{"formula": "Au2BaS2", "sg": "#141", "xc": "r2SCAN+rVV10", "mean atomic volume V_at (T = 300 K) [Å3/atom]": 26.55, "crystal density (300 K) [g/cc]": 7.45, "bulk modulus without zero-point or thermal effects [GPa]": 40, "bulk modulus B at 0 K [GPa]": 40, "bulk modulus B at 300 K [GPa]": 39, "C_p(300 K) [J/(mol K)]": 117.5, "experiment": "volume 26.10 Å³/atom (293 K, diffraction)"}
{"formula": "GaScO3", "sg": "#15", "xc": "r²SCAN", "mean atomic volume V_at (T = 300 K) [Å3/atom]": 11.85, "crystal density (300 K) [g/cc]": 4.56, "bulk modulus without zero-point or thermal effects [GPa]": 166, "bulk modulus B at 0 K [GPa]": 163, "bulk modulus B at 300 K [GPa]": 162, "C_p(300 K) [J/(mol K)]": 93.5}
{"formula": "Sn2Ag2Ba", "sg": "#139", "xc": "r²SCAN", "mean atomic volume V_at (T = 300 K) [Å3/atom]": 27.49, "crystal density (300 K) [g/cc]": 7.13, "bulk modulus without zero-point or thermal effects [GPa]": 54, "bulk modulus B at 0 K [GPa]": 53, "bulk modulus B at 300 K [GPa]": 50, "C_p(300 K) [J/(mol K)]": 127.0, "experiment": "volume 26.26 Å³/atom (diffraction), density 7.47 g/cm³ (ThCr2Si2 type, X-ray density, X-ray diffraction)"}
{"formula": "Al7GaN8", "sg": "#8", "xc": "r²SCAN", "mean atomic volume V_at (T = 300 K) [Å3/atom]": 10.62, "crystal density (300 K) [g/cc]": 3.62, "bulk modulus without zero-point or thermal effects [GPa]": 209, "bulk modulus B at 0 K [GPa]": 204, "bulk modulus B at 300 K [GPa]": 203, "C_p(300 K) [J/(mol K)]": 246}
{"formula": "CoCrO4", "sg": "Cmcm", "xc": "r2SCAN+U", "mean atomic volume V_at (T = 300 K) [Å3/atom]": 12.04, "crystal density (300 K) [g/cc]": 4.02, "bulk modulus without zero-point or thermal effects [GPa]": 73, "bulk modulus B at 0 K [GPa]": 71, "bulk modulus B at 300 K [GPa]": 70, "C_p(300 K) [J/(mol K)]": 109.8, "experiment": "volume 11.92 Å³/atom (diffraction); CoCrO4 (phase not stated): density 4 g/cm³ (298 K)"}
{"formula": "Mn3Ba4O10", "sg": "#64", "xc": "r2SCAN+U", "mean atomic volume V_at (T = 300 K) [Å3/atom]": 14.24, "crystal density (300 K) [g/cc]": 5.99, "bulk modulus without zero-point or thermal effects [GPa]": 110, "bulk modulus B at 0 K [GPa]": 107, "bulk modulus B at 300 K [GPa]": 104, "C_p(300 K) [J/(mol K)]": 345}
{"formula": "Al2Ge2O7", "sg": "#15", "xc": "r²SCAN", "mean atomic volume V_at (T = 300 K) [Å3/atom]": 11.55, "crystal density (300 K) [g/cc]": 4.07, "bulk modulus without zero-point or thermal effects [GPa]": 116, "bulk modulus B at 0 K [GPa]": 114, "bulk modulus B at 300 K [GPa]": 114, "C_p(300 K) [J/(mol K)]": 185, "experiment": "volume 11.39 Å³/atom (diffraction)"}
{"formula": "Al3InP4", "sg": "#215", "xc": "r²SCAN", "mean atomic volume V_at (T = 300 K) [Å3/atom]": 21.86, "crystal density (300 K) [g/cc]": 3.04, "bulk modulus without zero-point or thermal effects [GPa]": 85, "bulk modulus B at 0 K [GPa]": 83, "bulk modulus B at 300 K [GPa]": 83, "C_p(300 K) [J/(mol K)]": 168.8}
{"formula": "Cu2O", "sg": "Pn-3m", "xc": "r²SCAN", "mean atomic volume V_at (T = 300 K) [Å3/atom]": 12.81, "crystal density (300 K) [g/cc]": 6.18, "bulk modulus without zero-point or thermal effects [GPa]": 127, "bulk modulus B at 0 K [GPa]": 124, "bulk modulus B at 300 K [GPa]": 125, "C_p(300 K) [J/(mol K)]": 61.8, "experiment": "volume 12.97 Å³/atom (diffraction), density 6.104 g/cm³ (cuprite, X-ray density from cell volume, diffraction), bulk modulus 111.96 GPa (298 K, adiabatic), heat capacity 63.64 J/(mol K) (cuprite, 298 K)"}
{"formula": "perovskite IrSrO3", "xc": "r²SCAN", "mean atomic volume V_at (T = 300 K) [Å3/atom]": 12.43, "crystal density (300 K) [g/cc]": 8.76, "bulk modulus without zero-point or thermal effects [GPa]": 189, "bulk modulus B at 0 K [GPa]": 184, "bulk modulus B at 300 K [GPa]": 182, "C_p(300 K) [J/(mol K)]": 105.5, "experiment": "bulk modulus 187.1 GPa"}
{"formula": "CuAu-ordered copper indium sulfide (CuInS2)", "xc": "r²SCAN", "mean atomic volume V_at (T = 300 K) [Å3/atom]": 21.44, "crystal density (300 K) [g/cc]": 4.70, "bulk modulus without zero-point or thermal effects [GPa]": 74, "bulk modulus B at 0 K [GPa]": 72, "bulk modulus B at 300 K [GPa]": 71, "C_p(300 K) [J/(mol K)]": 92.4, "experiment": "CuInS2 (I-42d): bulk modulus 75 GPa; CuInS2 (chalcopyrite, I-42d): density 4.75 g/cm³; CuInS2 (I-42d): volume 21.20 Å³/atom (diffraction)"}
{"formula": "chalcopyrite SnBeAs2", "sg": "#122", "xc": "r²SCAN", "mean atomic volume V_at (T = 300 K) [Å3/atom]": 22.44, "crystal density (300 K) [g/cc]": 5.13, "bulk modulus without zero-point or thermal effects [GPa]": 68, "bulk modulus B at 0 K [GPa]": 67, "bulk modulus B at 300 K [GPa]": 66, "C_p(300 K) [J/(mol K)]": 87.6}
{"formula": "CaTa2O6 (calcium metatantalate)", "sg": "#62", "xc": "r²SCAN", "mean atomic volume V_at (T = 300 K) [Å3/atom]": 12.54, "crystal density (300 K) [g/cc]": 7.33, "bulk modulus without zero-point or thermal effects [GPa]": 140, "bulk modulus B at 0 K [GPa]": 136, "bulk modulus B at 300 K [GPa]": 133, "C_p(300 K) [J/(mol K)]": 172.8, "experiment": "volume 12.41 Å³/atom (diffraction)"}
{"formula": "Ti5Al2C3", "sg": "R-3m", "xc": "r²SCAN", "mean atomic volume V_at (T = 300 K) [Å3/atom]": 13.27, "crystal density (300 K) [g/cc]": 4.12, "bulk modulus without zero-point or thermal effects [GPa]": 158, "bulk modulus B at 0 K [GPa]": 154, "bulk modulus B at 300 K [GPa]": 153, "C_p(300 K) [J/(mol K)]": 193}
{"formula": "Al4Zr2C5", "sg": "#166", "xc": "r²SCAN", "mean atomic volume V_at (T = 300 K) [Å3/atom]": 12.15, "crystal density (300 K) [g/cc]": 4.35, "bulk modulus without zero-point or thermal effects [GPa]": 193, "bulk modulus B at 0 K [GPa]": 188, "bulk modulus B at 300 K [GPa]": 187, "C_p(300 K) [J/(mol K)]": 196, "experiment": "Al4Zr2C5 (R3m): volume 11.86 Å³/atom (diffraction)"}
{"formula": "BiGa4As3", "sg": "#38", "xc": "r2SCAN+rVV10", "mean atomic volume V_at (T = 300 K) [Å3/atom]": 24.80, "crystal density (300 K) [g/cc]": 5.96, "bulk modulus without zero-point or thermal effects [GPa]": 64, "bulk modulus B at 0 K [GPa]": 63, "bulk modulus B at 300 K [GPa]": 62, "C_p(300 K) [J/(mol K)]": 188.8}